r2SCAN meta-GGA predicts that Mo3Ni (space group Cmmm, #65) has a reflectance at 450 nm of 59 %, a reflectance at 550 nm of 62 %, a reflectance at 633 nm of 63 % and a reflectance at 650 nm of 63 %. B3LYP predicts that monoclinic NaSbS2 (space group C2/c) has an atomic volume of 26.3 Å³ per atom. Experiment gives NaSbS2 (P-1) a volume of 23.95 Å³/atom (diffraction). r2SCAN meta-GGA gives TiIrCoGe (space group I-4m2, #119) a lowest optical phonon frequency at Γ (imaginary shown as negative) of 120.3 cm⁻¹. GFN1-xTB (tight binding) predicts that SnSi6C (space group P3m1, #156) has an electronic density of states near the Fermi level (within about 0.4 eV) of 0.362 states/eV per atom. r2SCAN+rVV10 predicts that the (01-12) surface of ScInSe2 (space group R3m) (ending in In over Se) has a work function of 3.83 eV. r2SCAN+rVV10 gives C7H7CaNO6 (space group C2/c, #15) a vibrational Helmholtz free energy at 50 K of 184 meV atom⁻¹, a vibrational Helmholtz free energy at 100 K of 183 meV atom⁻¹, a vibrational Helmholtz free energy at 200 K of 176 meV atom⁻¹, a vibrational Helmholtz free energy at 298 K of 166 meV atom⁻¹, a vibrational Helmholtz free energy at 600 K of 111 meV atom⁻¹ and a vibrational Helmholtz free energy at 1000 K of -2 meV atom⁻¹. r2SCAN meta-GGA gives O3-NaScO2 (space group R-3m) a static relative permittivity of 14.6. r2SCAN+rVV10 gives C14H10Cl2N4 (space group C2/c) an atomic volume of 10.6 Å³ per atom. r2SCAN with HSE06 band edges predicts that a Zr_{Y} center in yttrium aluminum garnet (Y3Al5O12) has a (+/0) charge transition level above the VBM of 4.98 eV, a donor ionization energy (+/0) of 1.28 eV, an acceptor ionization energy (0/-) of 6.16 eV and a (0/-) charge transition level below the CBM of 0.10 eV. r2SCAN meta-GGA gives NiPt2Ag (space group R3m, #160) an atomic volume of 14.8 Å³ per atom. r2SCAN meta-GGA predicts that La2MgPt3Al4 (space group P-4m2) has an elastic constant C11 of 135 GPa, an elastic constant C12 of 86.0 GPa, an elastic constant C13 of 90.5 GPa, an elastic constant C33 of 145 GPa, an elastic constant C44 of 45.9 GPa and an elastic constant C66 of 20.2 GPa. r2SCAN+U predicts that Mg30CrVO32 (space group P4/mmm, #123) has an electric field gradient (EFG) Vzz at chromium nuclei of -10.2 ×10²¹ V/m², a η of the EFG at Cr of 0.00, an absolute value of eQV_zz/h at the chromium nucleus of 37.1 MHz, a highest zero-field quadrupole resonance frequency of the Cr nuclei of 18.6 MHz, an electric field gradient (EFG) Vzz at vanadium nuclei of 0.33 ×10²¹ V/m² and a η of the EFG at V of 0.00. r2SCAN meta-GGA predicts that La4O4S3 (space group Amm2, #38) has a rigidity modulus of 37.9 GPa, a tensile modulus of 99.0 GPa, a Poisson's ratio σ of 0.31, a mass per unit volume of 5.38 g/cc, an incompressibility K of 84.4 GPa and a universal anisotropy index A^U of 0.97. HSE06 hybrid DFT gives RuPtCuAl (space group Pmmm) a lowest optical phonon frequency at Γ (imaginary shown as negative) of 102.0 cm⁻¹. r2SCAN+rVV10 gives Ga2BiAs (space group P-4m2, #115) a N_4s(EF) of Ga in states/(eV·Ga atom) of 0.00, a N_4p(EF) of Ga in states/(eV·Ga atom) of 0.003, a N_6s(EF) of Bi in states/(eV·Bi atom) of 0.00, a N_6p(EF) of Bi in states/(eV·Bi atom) of 0.016, a N_4s(EF) of As in states/(eV·As atom) of 0.00 and a N_4p(EF) of As in states/(eV·As atom) of 0.007. r2SCAN meta-GGA predicts that YAg2CuF8 (space group P-1, #2) (remark: has imaginary modes; without LO-TO splitting) has a highest-frequency Γ mode without LO–TO splitting of 510 cm⁻¹. r2SCAN+rVV10 predicts that C16H10BrFO (space group P-1, #2) has a ΔEf of -0.10 eV atom⁻¹. r2SCAN meta-GGA predicts that La3Cu3Zn (space group Cmcm) has a N_5d(EF) of La in states/(eV·La atom) of 1.42, a N_4f(EF) of La in states/(eV·La atom) of 0.15, a N_3d(EF) of Cu in states/(eV·Cu atom) of 0.094 and a N_3d(EF) of Zn in states/(eV·Zn atom) of 0.013. r2SCAN meta-GGA predicts that a dilute solid solution of copper in Ti3TaN2 (space group Cmcm, #63) has a dissolution energy of copper of 2.43 eV, an enthalpy of solution of Cu at saturation of 2.45 eV, a relaxation volume of the Cu solute of -3.4 Å3 and an excess of the dissolution enthalpy at saturation over its element-referenced value of 0.02 eV. r2SCAN meta-GGA predicts that HfCu (space group Cmcm) has a mass per unit volume of 11.99 g/cc, a ΔE vs. competing phases of 54 meV atom⁻¹, an E_coh per atom of 5.29 eV atom⁻¹ and a density of states at the Fermi level of 0.88 per eV per atom. r2SCAN meta-GGA predicts that SrSc2Se4 (space group Fd-3m) has an ε∞ (r2SCAN) of 5.93. HSE06 + spin-orbit coupling predicts that an AlGaN (Al fraction 0.8125)/GaN heterostructure grown on GaN(0001) has a barrier height for electrons going from Al0.8125Ga0.1875N to GaN of -1.020 eV, a calculated bandgap of Al0.8125Ga0.1875N of 4.669 eV and a calculated bandgap of GaN of 3.223 eV. r2SCAN+rVV10 gives Ca2PtBi (space group P4/mmm, #123) a free-carrier plasma energy without interband screening of 6.33 eV, an unscreened plasma energy (minimum over polarisation directions) of 3.25 eV, a lowest volume plasmon energy Ep of 11.44 eV, a localized surface plasmon resonance quality factor −ε1/ε2 at 633 nm of 0.45, an αs (opaque sample) of 30 % and a visible light transmission (VLT) through a 10 nm film of 38 %. SCAN+rVV10 predicts that LaSb2O4Cl (space group P4/mmm, #123) has a hole conductivity effective mass (directional harmonic mean) of 0.781 m_0.